Simulation summary

tetragonal SnPdTi2 [P4/mmm]
functional: r2SCAN
abs(C_Q) for Pd: 129 MHz
maximum palladium nuclear quadrupole resonance (NQR) frequency: 38.7 MHz
V_zz(Sn): -11.0 ×10²¹ V/m²
EFG asymmetry (Sn): 0.00

monoclinic Pd2Sr2Ge [C2/c]
functional: r2SCAN
abs(C_Q) for Pd: 226 MHz
maximum palladium nuclear quadrupole resonance (NQR) frequency: 66.0 MHz
V_zz(Ge): -1.86 ×10²¹ V/m²
EFG asymmetry (Ge): 0.81
abs(C_Q) for Ge: 8.82 MHz
maximum germanium nuclear quadrupole resonance (NQR) frequency: 1.39 MHz

orthorhombic ZrInCuTe3 [Cmcm]
functional: r2SCAN+rVV10
abs(C_Q) for In: 31.2 MHz
maximum indium nuclear quadrupole resonance (NQR) frequency: 5.12 MHz
V_zz(Zr): -3.41 ×10²¹ V/m²
EFG asymmetry (Zr): 0.25
abs(C_Q) for Zr: 14.5 MHz
maximum zirconium nuclear quadrupole resonance (NQR) frequency: 4.30 MHz

orthorhombic CuCaBaSb2 [Cmc2_1]
functional: r2SCAN+rVV10
abs(C_Q) for Ca: 0.795 MHz
maximum calcium nuclear quadrupole resonance (NQR) frequency: 0.154 MHz
V_zz(Cu): -1.36 ×10²¹ V/m²
EFG asymmetry (Cu): 0.71
abs(C_Q) for Cu: 7.25 MHz
maximum copper nuclear quadrupole resonance (NQR) frequency: 3.92 MHz

monoclinic InCsSb [C2/m]
functional: r2SCAN+rVV10
abs(C_Q) for In: 72.9 MHz
maximum indium nuclear quadrupole resonance (NQR) frequency: 11.1 MHz
V_zz(Sb): -12.8 ×10²¹ V/m²
EFG asymmetry (Sb): 0.02
abs(C_Q) for Sb: 169 MHz
maximum antimony nuclear quadrupole resonance (NQR) frequency: 50.6 MHz

tetragonal Ga2IrMgBa [P4/mmm]
functional: r2SCAN
abs(C_Q) for Mg: 25.6 MHz
maximum magnesium nuclear quadrupole resonance (NQR) frequency: 7.67 MHz
V_zz(Ga): -21.5 ×10²¹ V/m²
EFG asymmetry (Ga): 0.35
abs(C_Q) for Ga: 89.1 MHz
maximum gallium nuclear quadrupole resonance (NQR) frequency: 45.4 MHz

tetragonal Bi2NbTi5 [I4/mmm]
functional: r2SCAN
abs(C_Q) for Bi: 29.7 MHz
maximum bismuth nuclear quadrupole resonance (NQR) frequency: 4.94 MHz

tetragonal Pd5LaSrGe2 [P4/mmm]
functional: r2SCAN
abs(C_Q) for La: 32.4 MHz
maximum lanthanum nuclear quadrupole resonance (NQR) frequency: 6.95 MHz
V_zz(Ge): 8.13 ×10²¹ V/m²
EFG asymmetry (Ge): 0.00
abs(C_Q) for Ge: 38.5 MHz
maximum germanium nuclear quadrupole resonance (NQR) frequency: 6.42 MHz

monoclinic LiBrF6 [C2/m]
functional: r2SCAN+rVV10
abs(C_Q) for Br: 34.8 MHz
maximum bromine nuclear quadrupole resonance (NQR) frequency: 17.8 MHz

monoclinic Ni2Zr2Si [C2/c]
functional: r2SCAN
abs(C_Q) for Ni: 9.43 MHz
maximum nickel nuclear quadrupole resonance (NQR) frequency: 4.79 MHz
V_zz(Si): -1.36 ×10²¹ V/m²
EFG asymmetry (Si): 0.12

tetragonal ZnCu2AsS4 [I-42m]
functional: r2SCAN
abs(C_Q) for Zn: 0.871 MHz
maximum zinc nuclear quadrupole resonance (NQR) frequency: 0.261 MHz
V_zz(As): 1.89 ×10²¹ V/m²
EFG asymmetry (As): 0.00
abs(C_Q) for As: 14.2 MHz
maximum arsenic nuclear quadrupole resonance (NQR) frequency: 7.10 MHz

tetragonal Ni6MoMg [P4/mmm]
functional: r2SCAN
abs(C_Q) for Mo: 1.08 MHz
maximum molybdenum nuclear quadrupole resonance (NQR) frequency: 0.325 MHz

LiZnP3O9 [P212121]
functional: r2SCAN
abs(C_Q) for Zn: 4.01 MHz
maximum zinc nuclear quadrupole resonance (NQR) frequency: 1.09 MHz

tetragonal ordered Ca3Mg0.5Zn0.5 [I4/mmm]
functional: r2SCAN
abs(C_Q) for Zn: 3.34 MHz
maximum zinc nuclear quadrupole resonance (NQR) frequency: 1.00 MHz

Na2CaGe6O14 [C2]
functional: r2SCAN
abs(C_Q) for Ca: 3.51 MHz
maximum calcium nuclear quadrupole resonance (NQR) frequency: 0.719 MHz

trigonal MoAgCaCl6 [P-31c]
functional: r2SCAN+U+rVV10
abs(C_Q) for Cl: 21.9 MHz
maximum chlorine nuclear quadrupole resonance (NQR) frequency: 11.8 MHz

Rb2LiAlAs2 [Ibam]
functional: r2SCAN+rVV10
abs(C_Q) for Li: 0.116 MHz
maximum lithium nuclear quadrupole resonance (NQR) frequency: 0.058 MHz
V_zz(Al): -0.187 ×10²¹ V/m²
EFG asymmetry (Al): 0.14
abs(C_Q) for Al: 0.663 MHz
maximum aluminum nuclear quadrupole resonance (NQR) frequency: 0.198 MHz

monoclinic CrInF4 [C2/c]
functional: r2SCAN+U
abs(C_Q) for Cr: 15.5 MHz
maximum chromium nuclear quadrupole resonance (NQR) frequency: 7.77 MHz

orthorhombic PbSr2BaCl8 [Pmmm]
functional: r2SCAN+rVV10
abs(C_Q) for Sr: 1.93 MHz
maximum strontium nuclear quadrupole resonance (NQR) frequency: 0.296 MHz
V_zz(Pb): 2.23 ×10²¹ V/m²
EFG asymmetry (Pb): 0.07

tetragonal Pt4PdCo4 [I4/mmm]
functional: r2SCAN
abs(C_Q) for Pd: 57.6 MHz
maximum palladium nuclear quadrupole resonance (NQR) frequency: 17.3 MHz

Mg2CdZnS4 [I-42m]
functional: r2SCAN
abs(C_Q) for S: 6.06 MHz
maximum sulfur nuclear quadrupole resonance (NQR) frequency: 3.48 MHz

tetragonal RuMoNb4 [P4/mmm]
functional: r2SCAN
abs(C_Q) for Ru: 58.8 MHz
maximum ruthenium nuclear quadrupole resonance (NQR) frequency: 17.6 MHz

rhombohedral Mo2W3Ta2 [R-3m]
functional: r2SCAN
abs(C_Q) for Mo: 0.177 MHz
maximum molybdenum nuclear quadrupole resonance (NQR) frequency: 0.053 MHz

K2NiF4-type ZrBa2S4
functional: r2SCAN+rVV10
abs(C_Q) for Zr: 3.10 MHz
maximum zirconium nuclear quadrupole resonance (NQR) frequency: 0.931 MHz

monoclinic Ba2AsTe5 [Cm]
functional: r2SCAN+rVV10
abs(C_Q) for As: 68.2 MHz
maximum arsenic nuclear quadrupole resonance (NQR) frequency: 34.1 MHz

trigonal InScMgI6 [P312]
functional: r2SCAN+rVV10
abs(C_Q) for Sc: 0.315 MHz
maximum scandium nuclear quadrupole resonance (NQR) frequency: 0.068 MHz
V_zz(In): -0.90 ×10²¹ V/m²
EFG asymmetry (In): 0.00
abs(C_Q) for In: 16.8 MHz
maximum indium nuclear quadrupole resonance (NQR) frequency: 2.81 MHz

monoclinic InNaK2Br6 [P2_1/c]
functional: r2SCAN+rVV10
abs(C_Q) for Na: 0.422 MHz
maximum sodium nuclear quadrupole resonance (NQR) frequency: 0.220 MHz
V_zz(In): 1.25 ×10²¹ V/m²
EFG asymmetry (In): 0.59
abs(C_Q) for In: 23.4 MHz
maximum indium nuclear quadrupole resonance (NQR) frequency: 3.79 MHz

rhombohedral ZnRu2Sc4 [R-3m]
functional: r2SCAN
abs(C_Q) for Zn: 0.418 MHz
maximum zinc nuclear quadrupole resonance (NQR) frequency: 0.125 MHz

trigonal Ta6ErCsCl18 [P-31c]
functional: r2SCAN+rVV10
abs(C_Q) for Ta: 732 MHz
maximum tantalum nuclear quadrupole resonance (NQR) frequency: 157 MHz

trigonal Bi2Mg2Ba [P-3m1]
functional: r2SCAN+rVV10
abs(C_Q) for Mg: 0.572 MHz
maximum magnesium nuclear quadrupole resonance (NQR) frequency: 0.172 MHz
V_zz(Bi): -0.93 ×10²¹ V/m²
EFG asymmetry (Bi): 0.00
abs(C_Q) for Bi: 9.49 MHz
maximum bismuth nuclear quadrupole resonance (NQR) frequency: 1.58 MHz

hexagonal vanadium diboride
functional: r2SCAN
abs(C_Q) for B: 0.285 MHz
maximum boron nuclear quadrupole resonance (NQR) frequency: 0.142 MHz
experimental value: quadrupole coupling = 0.4 MHz (for B, for ¹¹B, by nuclear magnetic resonance)

rhombohedral Pd12SrB6 [R-3m]
functional: r2SCAN
abs(C_Q) for B: 0.676 MHz
maximum boron nuclear quadrupole resonance (NQR) frequency: 0.343 MHz